DFT results

With PET-OMAD-S (machine-learned potential), we obtain for antifluorite Mg₂Ge in Fm3̄m a mean linear expansion coefficient α at room temperature of 20.50 10⁻⁶/K, a heat-capacity-weighted average of the mode Grüneisen parameters at room temperature of 1.669, an isobaric heat capacity at room temperature of 71.79 J/(mol K) and an entropy at 298.15 K of 91.77 J/(mol K). Measurements on Mg2Ge (Fm-3m) find a linear thermal expansion coefficient of 15 10⁻⁶/K (300 K, quoted from Chung et al.), a Grüneisen parameter of 1.46 (polycrystal, 295 K, macroscopic value from thermal expansion and calorimetry), a heat capacity of 16.62 cal/(mol K) (298 K) and a standard entropy of 86.7 J/(mol K) (298 K). Calculations on HgAlGaS₄ in I4̄ with PET-OMAD-S (machine-learned potential) yield a mean linear expansion coefficient α at room temperature of 9.144 10⁻⁶/K, a heat-capacity-weighted average of the mode Grüneisen parameters at room temperature of 0.650, an isobaric heat capacity at room temperature of 155.89 J/(mol K) and an entropy at 298.15 K of 215.46 J/(mol K). Calculations on rock-salt MgS with LDA yield a mean linear expansion coefficient α at room temperature of 14.21 10⁻⁶/K, a heat-capacity-weighted average of the mode Grüneisen parameters at room temperature of 1.629, an isobaric heat capacity at room temperature of 45.68 J/(mol K) and an entropy at 298.15 K of 49.34 J/(mol K). Experiment gives MgS (Fm-3m) a linear thermal expansion coefficient of 14.6 10⁻⁶/K (cubic), a heat capacity of 45.6 J/(mol K) (298 K) and a standard entropy of 12.03 cal/(mol K) (298 K). Calculations on K2IBr in P4/mmm with PET-OMAD-S (machine-learned potential) yield a mean linear expansion coefficient α at room temperature of 42.62 10⁻⁶/K, a heat-capacity-weighted average of the mode Grüneisen parameters at room temperature of 1.596, an isobaric heat capacity at room temperature of 104.48 J/(mol K) and an entropy at 298.15 K of 210.60 J/(mol K). With PBEsol, we obtain for Al a mean linear expansion coefficient α at room temperature of 19.66 10⁻⁶/K, a heat-capacity-weighted average of the mode Grüneisen parameters at room temperature of 2.043, an isobaric heat capacity at room temperature of 23.89 J/(mol K) and an entropy at 298.15 K of 26.96 J/(mol K). When it is measured, the linear thermal expansion coefficient is 23.5 10⁻⁶/K (typical building material), the Grüneisen parameter is 2.16 (fcc, 298 K), the heat capacity is 24.8 J/(mol K) (300 K) and the standard entropy is 28.33 J/(mol K) (298.15 K). With PET-OMAD-S (machine-learned potential), we obtain for CsCl-type RhIn in Pm3̄m a mean linear expansion coefficient α at room temperature of 12.29 10⁻⁶/K, a heat-capacity-weighted average of the mode Grüneisen parameters at room temperature of 2.361, an isobaric heat capacity at room temperature of 49.22 J/(mol K) and an entropy at 298.15 K of 73.94 J/(mol K). With PBEsol, we obtain for rock-salt NaBr in Fm-3m a mean linear expansion coefficient α at room temperature of 39.84 10⁻⁶/K, a heat-capacity-weighted average of the mode Grüneisen parameters at room temperature of 1.675, an isobaric heat capacity at room temperature of 51.50 J/(mol K) and an entropy at 298.15 K of 86.34 J/(mol K). Experiment gives it a linear thermal expansion coefficient of 42 10⁻⁶/K (rocksalt, 293 K), a Grüneisen parameter of 1.56 (298.15 K, thermodynamic), a heat capacity of 51.38 J/(mol K) (298 K) and a standard entropy of 86.82 J/(mol K) (single crystal, 298.15 K, low-temperature calorimetry). Calculations on Zr in Fm-3m with PBEsol yield a mean linear expansion coefficient α at room temperature of 7.057 10⁻⁶/K, a heat-capacity-weighted average of the mode Grüneisen parameters at room temperature of 1.091, an isobaric heat capacity at room temperature of 25.46 J/(mol K) and an entropy at 298.15 K of 43.21 J/(mol K). In the lab, Zr (P63/mmc) shows a Grüneisen parameter of 1.09. In the lab, Zr (hcp, P63/mmc) shows a linear thermal expansion coefficient of 5.78 10⁻⁶/K and a standard entropy of 38.9 J/(mol K) (298 K). In the lab, Zr (hexagonal, P63/mmc) shows a heat capacity of 25.6 J/(mol K) (298 K). Calculations on Mg₃TiB₈ in P6/mmm with PBEsol yield a mean linear expansion coefficient α at room temperature of 7.300 10⁻⁶/K, a heat-capacity-weighted average of the mode Grüneisen parameters at room temperature of 1.303, an isobaric heat capacity at room temperature of 192.5 J/(mol K) and an entropy at 298.15 K of 133.2 J/(mol K). Calculations on V in Im3̄m (at 12 GPa) with LDA yield a mean linear expansion coefficient α at room temperature of 5.979 10⁻⁶/K, a heat-capacity-weighted average of the mode Grüneisen parameters at room temperature of 1.359, an isobaric heat capacity at room temperature of 24.05 J/(mol K) and an entropy at 298.15 K of 28.13 J/(mol K). Experimentally, V (A2, Im-3m) at ambient pressure has a heat capacity of 24.7 J/(mol K). Experimentally, V (Im-3m) at ambient pressure has a Grüneisen parameter of 1.29 and a standard entropy of 7.01 cal/(mol K) (298 K). Experimentally, V (bcc, Im-3m) at ambient pressure has a linear thermal expansion coefficient of 8.28 10⁻⁶/K (293 K). With PBEsol, we obtain for Hf₂MgB₆ in R3̄m a mean linear expansion coefficient α at room temperature of 5.455 10⁻⁶/K, a heat-capacity-weighted average of the mode Grüneisen parameters at room temperature of 1.316, an isobaric heat capacity at room temperature of 147.60 J/(mol K) and an entropy at 298.15 K of 121.14 J/(mol K). Calculations on rock-salt CsF in Fm-3m with PBEsol yield a mean linear expansion coefficient α at room temperature of 36.09 10⁻⁶/K, a heat-capacity-weighted average of the mode Grüneisen parameters at room temperature of 1.817, an isobaric heat capacity at room temperature of 51.52 J/(mol K) and an entropy at 298.15 K of 93.40 J/(mol K). In experiments on CsF (Fm-3m), the linear thermal expansion coefficient is 32 10⁻⁶/K (298 K), the Grüneisen parameter is 1.49 (NaCl structure, 298 K, thermal expansion data), the heat capacity is 51.97 J/(mol K) (298 K) and the standard entropy is 92.8 J/(mol K) (298 K). With PBEsol, we obtain for BaLi in Pm3̄m a mean linear expansion coefficient α at room temperature of 20.82 10⁻⁶/K, a heat-capacity-weighted average of the mode Grüneisen parameters at room temperature of 0.648, an isobaric heat capacity at room temperature of 50.32 J/(mol K) and an entropy at 298.15 K of 92.76 J/(mol K). With PET-OMAD-S (machine-learned potential), we obtain for ZrP in Fm-3m a mean linear expansion coefficient α at room temperature of 10.42 10⁻⁶/K, a heat-capacity-weighted average of the mode Grüneisen parameters at room temperature of 2.095, an isobaric heat capacity at room temperature of 45.50 J/(mol K) and an entropy at 298.15 K of 59.08 J/(mol K). Calculations on Ag3Rh in Pm-3m with PBEsol yield a mean linear expansion coefficient α at room temperature of 13.35 10⁻⁶/K, a heat-capacity-weighted average of the mode Grüneisen parameters at room temperature of 2.334, an isobaric heat capacity at room temperature of 101.04 J/(mol K) and an entropy at 298.15 K of 153.68 J/(mol K). With PET-OMAD-S (machine-learned potential), we obtain for B2 LuAu in Pm3̄m a mean linear expansion coefficient α at room temperature of 14.98 10⁻⁶/K, a heat-capacity-weighted average of the mode Grüneisen parameters at room temperature of 2.239, an isobaric heat capacity at room temperature of 50.88 J/(mol K) and an entropy at 298.15 K of 109.20 J/(mol K). With PET-OMAD-S (machine-learned potential), we obtain for HfNi₂Si₂ in Fmmm a mean linear expansion coefficient α at room temperature of 9.026 10⁻⁶/K, a heat-capacity-weighted average of the mode Grüneisen parameters at room temperature of 1.737, an isobaric heat capacity at room temperature of 110.45 J/(mol K) and an entropy at 298.15 K of 131.90 J/(mol K). With PET-OMAD-S (machine-learned potential), we obtain for rock-salt KBr in Fm-3m a mean linear expansion coefficient α at room temperature of 42.36 10⁻⁶/K, a heat-capacity-weighted average of the mode Grüneisen parameters at room temperature of 1.635, an isobaric heat capacity at room temperature of 52.16 J/(mol K) and an entropy at 298.15 K of 97.66 J/(mol K). As measured, it has a linear thermal expansion coefficient of 43 10⁻⁶/K (cubic, single crystal), a Grüneisen parameter of 1.49 (high-temperature limit, thermal expansion data), a heat capacity of 51.8 J/(mol K) (273 K) and a standard entropy of 95.9 J/(mol K) (cubic, 298 K). With PBEsol, we obtain for ordered Zn₀.₂₅Cd₀.₇₅S in P4̄3m a mean linear expansion coefficient α at room temperature of 4.671 10⁻⁶/K, a heat-capacity-weighted average of the mode Grüneisen parameters at room temperature of 0.559, an isobaric heat capacity at room temperature of 46.10 J/(mol K) and an entropy at 298.15 K of 69.18 J/(mol K). Calculations on YAg in R3̄m with PBEsol yield a mean linear expansion coefficient α at room temperature of 12.80 10⁻⁶/K, a heat-capacity-weighted average of the mode Grüneisen parameters at room temperature of 1.617, an isobaric heat capacity at room temperature of 50.82 J/(mol K) and an entropy at 298.15 K of 94.64 J/(mol K). With PBE, we obtain for rock-salt CaS in Fm3̄m (at 2 GPa) a mean linear expansion coefficient α at room temperature of 12.40 10⁻⁶/K, a heat-capacity-weighted average of the mode Grüneisen parameters at room temperature of 1.434, an isobaric heat capacity at room temperature of 46.66 J/(mol K) and an entropy at 298.15 K of 55.48 J/(mol K). When CaS (Fm-3m) at ambient pressure is measured, the heat capacity is 11.34 cal/(mol K) (298 K). When CaS (cubic, Fm-3m) at ambient pressure is measured, the standard entropy is 56 J/(mol K). When CaS (rock salt, Fm-3m) at ambient pressure is measured, the linear thermal expansion coefficient is 17 10⁻⁶/K (298 K). With LDA, we obtain for Pb4TeSe3 in Pm-3m a mean linear expansion coefficient α at room temperature of 19.07 10⁻⁶/K, a heat-capacity-weighted average of the mode Grüneisen parameters at room temperature of 2.367, an isobaric heat capacity at room temperature of 204.48 J/(mol K) and an entropy at 298.15 K of 408.48 J/(mol K). Calculations on GaAs with PBEsol yield a mean linear expansion coefficient α at room temperature of 6.129 10⁻⁶/K, a heat-capacity-weighted average of the mode Grüneisen parameters at room temperature of 0.752, an isobaric heat capacity at room temperature of 46.70 J/(mol K) and an entropy at 298.15 K of 66.02 J/(mol K). In experiments on it, the linear thermal expansion coefficient is 5.75 10⁻⁶/K (zincblende, 300 K), the Grüneisen parameter is 0.72 (298 K), the heat capacity is 50.6 J/(mol K) (zincblende, 300 K) and the standard entropy is 15.34 cal/(mol K) (single crystal, 298 K). Calculations on rock-salt KF with PBEsol yield a mean linear expansion coefficient α at room temperature of 32.57 10⁻⁶/K, a heat-capacity-weighted average of the mode Grüneisen parameters at room temperature of 1.582, an isobaric heat capacity at room temperature of 49.40 J/(mol K) and an entropy at 298.15 K of 66.40 J/(mol K). As measured, it has a linear thermal expansion coefficient of 31.7 10⁻⁶/K (295 K, compiled room-temperature measurements), a Grüneisen parameter of 1.45 (298 K, thermal expansion), a heat capacity of 49.04 J/(mol K) (298 K) and a standard entropy of 66.57 J/(mol K) (298 K).